DFT results

[PET-MAD-S 1.6 (machine-learned potential)] Sr3AsIBr2 (No. 123): c44 = 16.80 GPa, Poisson's ratio from the Hill-averaged bulk and shear moduli = 0.218, isotropic aggregate V_P = 3.893 km/s, isotropic aggregate V_S = 2.337 km/s, Debye temperature from elastic constants = 231.8 K
[DFT-r2SCAN] CoSn3 (No. 11): density of states at the Fermi energy including spin-orbit interaction = 0.37 per eV per atom
[DFT-r2SCAN] Ta3NbS6 (No. 182): B_0 = 109 GPa
[DFT-r2SCAN] pseudowollastonite-type SrGeO3: rms atomic displacement of strontium per Cartesian direction at 0 K = 0.041 Å, rms atomic displacement of germanium per Cartesian direction at 0 K = 0.037 Å, rms atomic displacement of oxygen per Cartesian direction at 0 K = 0.062 Å
[r2SCAN+rVV10] Ag2HgSiSeS3 (No. 8): density = 5.68 g/cm³, energy relative to competing phases = 35 meV/atom, atomization energy per atom = 3.35 eV atom⁻¹
[DFT-r2SCAN] MnGeO4 (No. 51): maximum on-site magnetic moment = 2.42 μ_B, μ_0M = 0.00 T, magnetic energy difference ΔE = E_other − E_FM (lowest-energy other order) = -41 meV per magnetic atom
[DFT-r2SCAN] La12Ni6Bi (No. 204): optical dielectric constant (real part, 633 nm) = -2.6, imaginary relative permittivity (2nk) at 633 nm = 16
[r2SCAN+rVV10 with HSE06 band edges] Ge2P2S6 (No. 7), Cl_S center, Wyckoff position 2a (0.48, 0.45, 0.28): (+/-) thermodynamic transition level above the valence band edge = 1.31 eV, (+/-) thermodynamic transition level below the conduction band edge = 1.58 eV
[DFT-r2SCAN] NbRu3 (No. 194): ΔE_f = -0.14 eV atom⁻¹
[r2SCAN+D4+SOC] In2SbSe (P4/mmm), (110) surface, 11.9 Å film: vacuum work function = 4.41 eV
[r2SCAN+SOC] Hf2Ta3Nb2C7 (I4mm): electronic density of states near the Fermi level (within about 0.4 eV) = 0.287 states/eV per atom
[DFT-r2SCAN] ZrRhNiCu (No. 47), +4.5% strain applied along the [001] axis: softest optical mode frequency at q = 0 (negative if unstable) = 135.4 cm-1
[revPBE] B1 SrO: highest Γ-point phonon frequency including LO-TO splitting = 437 cm-1, zone-center LO phonon frequency = 437 cm-1 [lab value: zone-centre LO phonon 472 cm⁻¹]
[optB86b-vdW] TbPO4 (No. 141): ΔE_f = -3.19 eV atom⁻¹ [lab value: formation enthalpy -1969 kJ/mol (powder, 298.15 K, oxide-melt solution calorimetry)]
[DFT-HSE06] MgO, B_Mg–Ga_Mg pair: total magnetic moment in charge state +2 = 0 μ_B, total magnetic moment in charge state 0 = 0 μ_B
[r2SCAN+rVV10] Mg3CdTe4 (100) surface (No. 215), terminated by a half layer of Mg, with 2 Te beneath: energy of filled surface states above the top of the valence band = 0.78 eV, directionally averaged tensile surface stress = -0.4 N/m
[DFT-r2SCAN] Sc12Ni6Ag (No. 204): V_zz at the Sc nucleus = -1.58 ×10²¹ V/m², η_Q(Sc) = 0.38, absolute value of the nuclear quadrupole coupling constant of scandium = 8.42 MHz, frequency of the uppermost Sc NQR line = 1.78 MHz, V_zz at the Ni nucleus = -7.23 ×10²¹ V/m², η_Q(Ni) = 0.86
[DFT-HSE06] SnAs2Se4 (No. 63): theoretical smallest valence-to-conduction band separation at the same k-point = 0.52 eV, theoretical E_g (with SOC) = 0.23 eV, theoretical SOC-corrected minimum direct gap = 0.48 eV
[r2SCAN+rVV10] Sr2YZrAs4 (No. 10): Zr–As nearest-neighbor distance = 2.77 Å, Y–As nearest-neighbor distance = 2.88 Å, Sr–As nearest-neighbor distance = 3.06 Å
[DFT-r2SCAN] delta-AuSn (P63/mmc), dilute Mo solute (remark: it replaces Au; with a chemical potential of -0.21 eV for the replaced atom): heat of solution with respect to the pure elemental solute = 1.26 eV
[r2SCAN+U+rVV10] Fr2NiCl4 (I4/mmm): Néel temperature = 121 K, magnetic transition temperature (MFA) = 298 K, T_CW = -315 K, magnon energy bandwidth = 77 meV, max. magnon speed = 41 km/s
[HSE06 + spin-orbit coupling] HfS2 (No. 227), positive charge carriers (holes): Seebeck coefficient at 300 K and a carrier concentration of 1e+18 cm⁻³ = 532 μV/K, Seebeck coefficient at 300 K and a carrier concentration of 1e+19 cm⁻³ = 336 μV/K, Seebeck coefficient at 300 K and a carrier concentration of 1e+20 cm⁻³ = 158 μV/K, Seebeck coefficient at 300 K and a carrier concentration of 1e+21 cm⁻³ = 59 μV/K
[r2SCAN+rVV10] Ce3TlO (310) surface (No. 221): surface energy = 1.22 J/m^2
[r2SCAN + spin-orbit coupling] 3R-CaGe2 (R-3m), holes (remark: The undoped crystal's own electrons and holes change the coefficient by 10 μV/K or more up to 10²⁰ per cm³ at 300 K, up to 10²⁰ at 600 K and up to 10²⁰ at 900 K, and the second set's often at heavier doping and lower temperature too. Those values, of which some even have their sign reversed, hang on the overlap, and on giving electrons and holes the same relaxation time. r2SCAN can close a real gap): Seebeck coefficient at 300 K and a carrier concentration of 1e+18 cm⁻³ = -25 μV/K, Seebeck coefficient at 300 K and a carrier concentration of 1e+19 cm⁻³ = -25 μV/K, Seebeck coefficient at 300 K and a carrier concentration of 1e+20 cm⁻³ = -24 μV/K, Seebeck coefficient at 300 K and a carrier concentration of 1e+21 cm⁻³ = 9 μV/K
[DFT-r2SCAN] Ba4La4AlTi7O21N3 (No. 1): density = 6.18 g/cm³, energy relative to competing phases = 15 meV/atom
[DFT-r2SCAN] Ti3AuC (No. 11): width of the photon-energy range with hyperbolic dispersion = 0.00 eV, average interband contribution to Im(ε) in the 800–2500 nm range = 40
[DFT-PBEsol] B19 WIr, uniaxially strained by +2.4% along [001], zero transverse strain (remark: doubtful): mean magnitude of the group velocity on the Fermi surface = 5.211 10⁵ m/s
[r2SCAN + spin-orbit coupling] Ca2InN (No. 63) (remark: The undoped crystal's own electrons and holes change the coefficient by 10 μV/K or more up to 10²¹ per cm³ at 300 K, up to 10²¹ at 600 K and up to 10²¹ at 900 K, and the second set's often at heavier doping and lower temperature too. Those values hang on the overlap, and on giving electrons and holes the same relaxation time. r2SCAN can close a real gap. HSE06 gives these bands no gap): carrier concentration n = p in the undoped material at 300 K = 1.2e+21 cm^-3, carrier concentration n = p in the undoped material at 600 K = 1.2e+21 cm^-3, carrier concentration n = p in the undoped material at 900 K = 1.3e+21 cm^-3
[DFT-r2SCAN] TaRu2 (No. 139): density = 13.79 g/cm³, energy relative to competing phases = 248 meV/atom, atomization energy per atom = 6.96 eV atom⁻¹, density of states at the Fermi level = 0.89 per eV per atom
[r2SCAN with HSE06 band edges] 2H-CuScO2 (P63/mmc), Cu on Sc's site: (-/2-) thermodynamic transition level above the valence band edge = 2.25 eV, (-/2-) thermodynamic transition level below the conduction band edge = 1.41 eV, (2-/4-) thermodynamic transition level above the valence band edge = 3.15 eV, (2-/4-) thermodynamic transition level below the conduction band edge = 0.51 eV
[r2SCAN+rVV10] Sn2TeS3 (No. 12): effective electron mass at 4° to the ab-plane normal = 0.29 m_0, effective mass of electrons along the crystallographic b axis = 0.53 m_0, electron m* at 4° relative to the a axis = 0.91 m_0
[r2SCAN+U] NaNi2IO6 (No. 146): DOS effective mass m_d* of the conduction band = 0.45 m_0, N_c at 300 K = 7.6e+18 cm^-3, energy separation to the next conduction band of the same spin = 1.38 eV, E_CBM(opposite spin) − E_CBM = 0.01 eV, effective mass of holes = 15 m_0, hole density-of-states effective mass = 12 m_0